Computed values

Experimentally, LiCoO2 (R-3m) has a thermal conductivity of 4 W/(m K) (polycrystal, 280 K, steady-state). We ran Boltzmann equation in r2SCAN+U on HT-lithium cobalt oxide (temperature: 300) and found that its Tr(κph)/3 at room temperature from the phonon Boltzmann equation at the r2SCAN+U level is 30.20 W m-1 K-1, its smallest principal value of the r2SCAN+U lattice thermal conductivity tensor at room temperature is 8.42 W m-1 K-1, its κL,max/κL,min (r2SCAN+U, 300 K) is 4.9, its r2SCAN+U average phonon linewidth-to-frequency ratio at room temperature is 1.4 % and its relative contribution of phonon coherences to the lattice thermal conductivity at room temperature (BTE, r2SCAN+U) is 1.00 %.
As measured, Mg2SiO4 (forsterite, Pnma) has a thermal conductivity of 3.336 W/(m K) (ceramic) and a thermal conductivity of 3.3 W/(m K) (ceramic). When Mg2SiO4 (magnesium orthosilicate) (#164) is calculated with r2SCAN meta-GGA, the lattice thermal conductivity along the a axis at room temperature from the Boltzmann transport equation with r2SCAN is 6.38 W m-1 K-1, the lattice thermal cond. κ_latt ∥ b (T = 300 K, r2SCAN, Boltzmann eq.) is 6.38 W m-1 K-1, the lattice thermal conductivity along [001] at room temperature obtained by solving the BTE with r2SCAN force constants is 14.95 W m-1 K-1, the Λ at κ_cum/κL = 0.5 (r2SCAN phonon BTE, 300 K) is 17.5 nm, the average LTC at room temperature excluding isotope scattering, from r2SCAN Boltzmann transport calculations is 9.44 W m-1 K-1 and the 4ph scattering rate Γ_4ph normalised by the total rate for heat-carrying modes at room temperature (BTE with r2SCAN force constants) is 6.8 %.
We ran r2SCAN+rVV10 on Mo2Te3 (#2) and found that its formation energy per atom is -0.3 eV per atom.
When the (11-20) surface of CoSnO3 (R3c) (ending in O over O and O, from the bulk band edges) is calculated with r2SCAN+U, the surface ionization potential (IP) is 7.1 eV.
We ran r2SCAN+rVV10 on TlSb (thallium antimonide) (#12) and found that its ρ × λ (worst axis) is 39.4 ×10⁻¹⁶ Ω m².
We ran r2SCAN meta-GGA on PdPt2B (#63) and found that its nearest-neighbour Pt–B distance is 2.22 Å and its nearest-neighbour Pd–B distance is 2.27 Å.
When P63/mmc V2AlC(0001) on P-6m2 WC(11-20) is calculated with r2SCAN+rVV10, the ideal work of separation (W_sep) is 6.23 J/m², the shortest distance across the interface is 2.26 Å and the ΔΦ (film relative to the substrate) is 0.13 eV.
We ran rVV10 on Ge6SSeTe4 (#156) and found that its compression modulus is 35 GPa.